DFT results

1. Nd3Mn4Sn4 [Immm]: r²SCAN shear modulus 45.8 GPa, Young's modulus 113 GPa, Poisson ratio 0.23, density 7.16 g/cm³, hydrostatic bulk modulus 69.8 GPa, universal anisotropy index 0.28
2. rhombohedral Mn2CrSnS6 [R3]: PBEsol density of states within about 0.2 eV of the Fermi level 0.504 states/eV per atom, spin polarisation near the Fermi level -25.69 %, largest spin moment on one atom 3.335 μB
3. monoclinic Ag2PbPdBr8 [P2/m]: r2SCAN+rVV10 mean Bader charge (Ag) 0.61 e, mean Bader charge (Pb) 1.20 e, mean Bader charge (Pd) 0.67 e, mean Bader charge (Br) -0.39 e
4. hexagonal W2N [P6_3/mmc], biaxial ε∥ = -0.8%, (0001) plane: r²SCAN (remark: without LO-TO splitting) highest zone-center phonon 581 cm⁻¹
5. tetragonal Ag12Au3Ga [P4/mmm]: r²SCAN permittivity at 633 nm (ε1) -19, permittivity at 633 nm (ε2) 5.3
6. rhombohedral Sc8As3PTe4 [R-3m]: r²SCAN reflectance (450 nm) 32 %, reflectance (550 nm) 33 %, reflectance (633 nm) 33 %, reflectance (650 nm) 33 %
7. beta-BaHf(PO4)2: r2SCAN shifted to the HSE06 gap onset of direct absorption at 1 per μm 6.38 eV, calculated onset above band gap 0.12 eV, onset of direct absorption at 10 per μm 7.02 eV, direct absorption at 589 nm 0.00 per μm, efficiency of an ideal solar cell 0.5 μm thick by direct absorption 0.0 %
8. rhombohedral Ti5C4N [R-3m], dilute Cu impurity: r²SCAN heat of solution of Cu 2.42 eV, heat of solution of Cu at saturation 2.42 eV, change of volume by one atom of Cu 10.1 Å³, excess of the heat at saturation over that from the element 0.00 eV
9. rhombohedral ScBiSbInO6 [R3], P = 8 GPa: PBEsol lowest optical phonon at the zone centre (negative if imaginary) 94.54 cm⁻¹, mean electronic relative permittivity 6.274, long-wavelength refractive index (mean over directions) 2.505, birefringence (extraordinary less ordinary index) -0.120
10. Ca3SnO(110) (Pm-3m) deposited on GaP(110) (F-43m): r2SCAN+rVV10 with HSE06 band edges valence offset (film less substrate) 1.85 eV, conduction offset (film less substrate) -0.12 eV
11. hexagonal Al5C3N [P6_3mc]: r²SCAN mean phonon frequency (Al) 377 cm-1, mean phonon frequency (C) 646 cm-1, mean phonon frequency (N) 535 cm-1
12. orthorhombic La2Pt8As [Amm2]: r²SCAN unscreened plasma energy of free electrons 3.36 eV, least unscreened plasma energy over polarisations 2.68 eV, lowest plasmon 12.54 eV, plasmonic quality −ε1/ε2 at 633 nm 0.20, sunlight absorbed by an opaque piece 39 %, daylight through a 10 nm film 23 %
13. rhombohedral Y3ZrS6 [R-3]: r²SCAN bulk over shear modulus 2.97, longitudinal sound speed 5.27 km/s, transverse sound speed 2.54 km/s, mean sound speed 2.86 km/s, Debye temperature 292 K, minimum lattice thermal conductivity 0.68 W/(m K)
14. chalcopyrite MgGeAs2, palladium dopant on a germanium site (PdGe): r2SCAN, against HSE06's band edges defect's donor level, below the conduction-band bottom 1.17 eV, defect's acceptor level, above the valence-band top 0.73 eV, defect's deepest level, from the nearer band edge 0.73 eV
15. orthorhombic Sr4In3Si [Pmm2]: r²SCAN bulk modulus 33 GPa
16. tetragonal Ag2CuTaTe4 [P-42m], at a temperature of 600 K: r2SCAN+rVV10 lattice thermal conductivity within one 100 nm grain (a) 0.70 W/(m K), lattice thermal conductivity within one 100 nm grain (b) 0.70 W/(m K), lattice thermal conductivity within one 100 nm grain (c) 0.94 W/(m K)
17. tetragonal Ta5Ni2 [I4/mmm]: LDA (remark: doubtful: it includes the strain energy of another functional's geometry) formation energy -0.1 eV per atom
18. Cu(110) (Fm-3m)/TiO2(100) (P4_2/mnm): r2SCAN+rVV10 (remark: this method failed a lab check: work of separation) work of separation 1.03 J/m²
19. monoclinic Y6GeSi2Se3 [C2/m]: r²SCAN electrons per atom (filled shells, Si 3p) 3.3, band centre from the Fermi level (filled shells, Si 3p) -1.34 eV, electrons per atom (filled shells, Se 4p) 4.7, band centre from the Fermi level (filled shells, Se 4p) -3.98 eV
20. K2SiO3 [P21/c]: BLYP (remark: it relaxed far from the starting structure) volume 18 Å³ per atom; vs measured: volume 16.80 Å³/atom (diffraction)
21. CuIn5Te8 [C2]: Boltzmann equation in r2SCAN+rVV10 share of the lattice thermal conductivity that is tunnelling between modes at 300 K by the Boltzmann equation in r2SCAN 2.49 %, ratio of the lattice thermal conductivity in r2SCAN with dispersion forces at 300 K in the best direction to that in the worst 1.04, lattice thermal conductivity in r2SCAN with dispersion forces at 300 K in the worst direction 2.76 W/(m K), mean width of the phonons, as a share of their frequency, in r2SCAN with dispersion forces at 300 K 1.4 %, mean lattice thermal conductivity at 300 K by the Boltzmann equation in r2SCAN 2.82 W/(m K)
22. monoclinic YCu2ScTe4 [P2/m]: HSE06 calculated least direct gap 1.21 eV, calculated band gap with spin-orbit coupling 0.59 eV
23. tetragonal PbZrO4 [P-42_1m]: r2SCAN+rVV10 energy above competing phases 27 meV/atom
24. HfZrN [Pmn21]: MACE-MPA-0 (machine-learned potential) (remark: without LO-TO splitting) highest zone-center phonon 464 cm⁻¹